First-principles data

| compound | space group | system | theory | remark | result | measured |
|---|---|---|---|---|---|---|
| Zr4C2BiS | P-6m2 | - | DFT (r2SCAN) | - | plasma frequency 4.23 eV; rms Fermi velocity 6.20 ×10⁵ m/s; resistivity times mean free path 18.1 ×10⁻¹⁶ Ω m²; lowest plasma frequency 2.31 eV; highest plasma frequency 4.91 eV; resistivity times mean free path along best axis 13.8 ×10⁻¹⁶ Ω m² | - |
| Rb2SF4Cl2 | I4/m | - | DFT-PBEsol | - | formation energy -1.81 eV/atom | - |
| V2O3(OH) | Pm | - | hybrid DFT (HSE06) | - | calculated band gap 1.82 eV | - |
| CsLuFeSe3 | P21/m | - | r²SCAN+rVV10 | - | electrons per atom (filled shells, Cs 5p) 6.0; band centre from the valence band top (filled shells, Cs 5p) -8.84 eV; electrons per atom (filled shells, Lu 5d) 1.9; electrons per atom (filled shells, Lu 4f) 14; band centre from the valence band top (filled shells, Lu 4f) -4.77 eV; electrons per atom (filled shells, Fe 3d) 6.4 | - |
| Nb4Al | Fmmm | - | DFT (r2SCAN) | metallic, and in good metals electrons carry most of the heat | bulk over shear modulus 2.84; longitudinal sound speed 5.68 km/s; transverse sound speed 2.78 km/s; mean sound speed 3.12 km/s; Debye temperature 357 K; minimum lattice thermal conductivity 0.93 W/(m K) | - |
| BaMgIn2Ga2 | P-3m1 | - | DFT (r2SCAN) | - | width of hyperbolic range 0.00 eV; mean interband ε2 from 800 to 2500 nm 33 | - |
| cobalt gallium germanide Co3Ga2Ge2 | Immm | - | DFT (r2SCAN) | - | volume 13.0 Å³/atom | - |
| Cu2Zn0.333Mg0.667SiSe4 | Pmn21 | random alloy | DFT (r2SCAN) | - | formation energy -0.59 eV/atom | - |
| zircon-type HfSiO4 | - | diffusion of interstitial Ga, q=+3 | DFT (r2SCAN) | - | migration barrier (along [0 0 1]) 0.32 eV; upper bound on the migration barrier (in all three dimensions) 1.79 eV | - |
| LaBiO3 | R-3 | - | DFT (r2SCAN) | - | isochoric specific heat at 298 K 0.273 J/(g K) | - |
| palladium platinum bismuth phosphide PdPt7Bi2P2 | I4/mmm | - | hybrid DFT (HSE06) | - | calculated band gap 0.00 eV | - |
| calcium copper phosphide CaCuP | I41md | - | DFT (r2SCAN) | - | colour CIELAB (L*) 73; colour CIELAB (a*) 1; colour CIELAB (b*) 6; colour CIELAB (C*) 6 | - |
| Pd-Ag compound Pd4Ag3 | - | (101) film, thickness ≈ 8 Å, indexed as {771} in the underlying cubic cell, Mg substituted for the outermost Ag | DFT-PBEsol | - | mean distance to the nearest neighbour 2.676 Å; height between the outermost atoms 7.481 Å; distance from a replaced site to the nearest atom of the rest of the film 2.583 Å | - |
| BaWO4-II | - | electrons | r²SCAN+SOC | The electrons are so heavy that they may hop rather than move in bands, which the calculation assumes | Seebeck coefficient at 600 K (doping 1e+18 per cm³) -734 μV/K; Seebeck coefficient at 600 K (doping 1e+19 per cm³) -535 μV/K; Seebeck coefficient at 600 K (doping 1e+20 per cm³) -336 μV/K; Seebeck coefficient at 600 K (doping 1e+21 per cm³) -133 μV/K | - |
| Ni in contact with CdS(0001) | - | - | DFT (r2SCAN) | - | interface energy 0.82 J/m² | - |
| lithium zinc indium selenide LiZn2InSe4 | I-42m | - | DFT-PBEsol | - | lowest optical phonon at the zone centre (negative if imaginary) 62.77 cm⁻¹; mean electronic relative permittivity 6.877; long-wavelength refractive index (mean over directions) 2.622 | - |
| Te0.35As0.31Sb0.22Ge0.12 glass | - | - | r²SCAN with HSE06's shift | a learned potential made the glass; this method failed a lab check: Tauc gap, between like materials | calculated Tauc gap 0.544 eV | - |
| Ba2VOF6 | Cc | - | hybrid DFT (HSE06) | - | calculated band gap 3.52 eV | - |
| Eu2UF8 | I4/mmm | - | r²SCAN+U | - | field gradient Vzz (Eu) 4.43 ×10²¹ V/m²; field gradient's asymmetry (Eu) 0.00; quadrupole coupling size (Eu) 96.8 MHz; highest NQR line (Eu) 29.0 MHz; field gradient Vzz (F) -2.73 ×10²¹ V/m²; field gradient's asymmetry (F) 0.45 | - |
| PuRuAsH2 | Cmcm | - | DFT (r2SCAN) | - | mean Bader basin volume (Pu) 18.5 Å³; mean Bader basin volume (Ru) 15.4 Å³; mean Bader basin volume (As) 18.7 Å³; mean Bader basin volume (H) 4.8 Å³ | - |
| double perovskite Cs2KAgF6 | - | - | DFT-PBEsol | - | volume 19.3 Å³/atom | volume = 19.31 Å³/atom (diffraction) |
| Ti3Si | P42/n | - | DFT (r2SCAN) | - | percent change of axes for 1 percent of volume (a) 0.32; percent change of axes for 1 percent of volume (c) 0.35 | - |
| CdBeSe2 | I-42d | - | DFT (r2SCAN) | signs depend on the cell's orientation | piezoelectric strain coefficient (d14) 2.2 pC/N; piezoelectric strain coefficient (d36) 1.3 pC/N | - |
| bismuth chromium oxide BiCrO4 | Fddd | - | DFT (r2SCAN) | - | mean spins with what they induce (Cr) 1 μB | - |